DFT results

Y2ZrNbN4 [P2/m] / r2SCAN / reflectance (450 nm) 21 % / reflectance (550 nm) 58 % / reflectance (633 nm) 69 % / reflectance (650 nm) 71 %
SrMg2Br6 [P-31m] / r2SCAN+rVV10 / hole mass (in the ab plane) 15 m_e / hole mass (along c) 1.2 m_e
Ag3InF8 [P1] / r2SCAN / net magnetic moment 0.00 μB per atom
glassy In-Sn-O (cation ratio In:Sn = 83:17) / r2SCAN (remark: a learned potential made the glass) / static dielectric constant 16.417
MnRu4Ga3 [I4/mmm] / r2SCAN (remark: metallic, and in good metals electrons carry most of the heat) / bulk over shear modulus 1.95 / longitudinal sound speed 6.04 km/s / transverse sound speed 3.33 km/s / mean sound speed 3.72 km/s / Debye temperature 466 K / minimum lattice thermal conductivity 1.3 W/(m K)
Zr3Ni2Rh2As4 [Pm] / r2SCAN / shear modulus 57.1 GPa / Young's modulus 152 GPa / Poisson ratio 0.33 / density 8.04 g/cm³ / hydrostatic bulk modulus 151 GPa / universal anisotropy index 0.42
Cs2BaCdCl6 [Fm-3m] / r2SCAN+rVV10 shifted to the HSE06 gap / onset of direct absorption at 10 per μm 6.52 eV / direct absorption at 589 nm 0.00 per μm / efficiency of an ideal solar cell 0.5 μm thick by direct absorption 0.0 %
3C-SiC [F-43m], (100) surface / r2SCAN (remark: may be polar) / surface energy 3.57 J/m² [observed: SiC (phase not stated): mean surface energy = 2.8 J/m² (ceramic)]
PdReCl6 [C2/m] / r2SCAN+rVV10 shifted to the HSE06 gap / calculated onset above band gap 0.23 eV / onset of direct absorption at 10 per μm 2.01 eV / direct absorption at 589 nm 13 per μm / efficiency of an ideal solar cell 0.5 μm thick by direct absorption 19.1 %
RbLiInF5 [C2/c] / r2SCAN / mean Bader charge (Rb) 0.91 e / mean Bader charge (Li) 0.92 e / mean Bader charge (In) 2.20 e / mean Bader charge (F) -0.81 e
Ta9C10 [P-1] / r2SCAN / formation energy -0.52 eV per atom
K3PtH5 [P4/mbm], p-type transport / r2SCAN+SOC / Seebeck coefficient at 600 K (doping 1e+18 per cm³) 732 μV/K / Seebeck coefficient at 600 K (doping 1e+19 per cm³) 534 μV/K / Seebeck coefficient at 600 K (doping 1e+20 per cm³) 338 μV/K / Seebeck coefficient at 600 K (doping 1e+21 per cm³) 162 μV/K
TiGaSb [P4/nmm], 121Sb Mössbauer resonance / r2SCAN / isomer shift against InSb (Sb) 0.03 mm/s / quadrupole coupling (Sb) -7.36 mm/s / field gradient Vzz (Sb) 16.8 ×10²¹ V/m² / field gradient's asymmetry (Sb) 0.00
Cs3TlTh2Te6 [C2/m] / r2SCAN+rVV10 / mean Bader charge (Cs) 0.76 e / mean Bader charge (Tl) 0.45 e / mean Bader charge (Th) 2.05 e / mean Bader charge (Te) -1.14 e
Cs2Hg6S7 [P42nm] / r2SCAN+rVV10 / volume 27.3 Å³ per atom [observed: volume = 27.62 Å³/atom (215 K, diffraction)]
CrSbSe2 [R-3m] / r2SCAN / quadrupole coupling size (Sb) 302 MHz / highest NQR line (Sb) 90.6 MHz / field gradient Vzz (Se) 12.2 ×10²¹ V/m² / field gradient's asymmetry (Se) 0.00
Pm-3m SrZrO3(100) on P42/mnm TiO2(100) / r2SCAN+rVV10 / work of separation 1.46 J/m² / shortest distance across 1.84 Å / interface dipole -2.80 eV
1L-In2Se3-oct/1L-GeSe / HSE06 with r2SCAN's spin-orbit shift (remark: unreliable, as it has next to no gap) / calculated lower sheet's gap 1.82 eV / calculated upper sheet's gap 1.50 eV
Na2CuIrF7 [Imma] / r2SCAN / mean Bader basin volume (Na) 8.6 Å³ / mean Bader basin volume (Cu) 8.7 Å³ / mean Bader basin volume (Ir) 14.8 Å³ / mean Bader basin volume (F) 14.0 Å³
P42/nmc HfO2(100) on Ia-3 Sc2O3(110) / r2SCAN+rVV10 / work of separation 3.33 J/m² / shortest distance across 2.04 Å / interface dipole 0.260 eV
Ta2PdSe4S2 [C2/m] / r2SCAN+rVV10 / shear modulus 22.4 GPa / Young's modulus 56.8 GPa / Poisson ratio 0.27 / density 7.26 g/cm³ / hydrostatic bulk modulus 31.0 GPa / universal anisotropy index 4.3
Sr2Pt3Si5 [Ibam] / r2SCAN / electrons per atom (filled shells, Pt 5d) 9.0 / band centre from the Fermi level (filled shells, Pt 5d) -4.27 eV / electrons per atom (filled shells, Si 3p) 3.0 / band centre from the Fermi level (filled shells, Si 3p) -3.81 eV
åkermanite (Ca2MgSi2O7), (1 0 0) face, top layer O, then Ca / r2SCAN / filled surface states above valence top 1.16 eV / empty surface states below conduction bottom 0.12 eV / tensile surface stress averaged over directions 0.8 N/m
HfTiSn2C4 [P3m1], -2% biaxial strain in the (11-20) plane / PBEsol / lowest optical phonon at the zone centre (negative if imaginary) 53.85 cm⁻¹